{"formula": "Si2CSn", "sg": "Fmm2", "case": "+3.6% biaxial strain in the (001) plane", "xc": "r2SCAN", "lattice parameter a [angstrom]": 3.809, "cell parameter along the b axis [angstrom]": 9.273, "c lattice constant [angstrom]": 8.864, "D_calc [g/cc]": 3.964, "average nearest-neighbour interatomic distance [angstrom]": 2.023, "minimum distance from Si to its nearest neighbors [angstrom]": 1.942}
{"formula": "FeCo4Ni2Pd", "sg": "Pm", "xc": "r2SCAN", "lattice parameter a [angstrom]": 4.321, "cell parameter along the b axis [angstrom]": 2.564, "c lattice constant [angstrom]": 8.434, "D_calc [g/cc]": 9.330, "average nearest-neighbour interatomic distance [angstrom]": 2.454, "angle between the a and c axes of the conventional cell [°]": 101.1}
{"formula": "Si3GeO8", "sg": "Pmmm", "xc": "r2SCAN", "lattice parameter a [angstrom]": 2.719, "cell parameter along the b axis [angstrom]": 5.989, "c lattice constant [angstrom]": 6.018, "D_calc [g/cc]": 4.827, "average nearest-neighbour interatomic distance [angstrom]": 1.780}
{"formula": "211 MAX phase Cr2AlC", "measured": "a = 2.859, c = 12.814 Å (hexagonal 211 MAX phase, ceramic, low-incidence XRD)", "xc": "r2SCAN+D3", "lattice parameter a [angstrom]": 2.837, "c lattice constant [angstrom]": 12.734}